Computed values

compound & symmetry & system & theory & theoretical E$_{gap}$ [eV] & experimental value \\
\hline
metamunirite (sodium vanadium trioxide) & - & - & HSE06 & 4.65 & NaVO3 (C2/c): band gap = 3.1 eV (powder, 295 K, diffuse reflectance) \\
ordered TaSe$_{0.25}$S$_{2.75}$ & Pm & under biaxial strain of -1% in the (010) plane & HSE06+D3(BJ) & 0.50 & - \\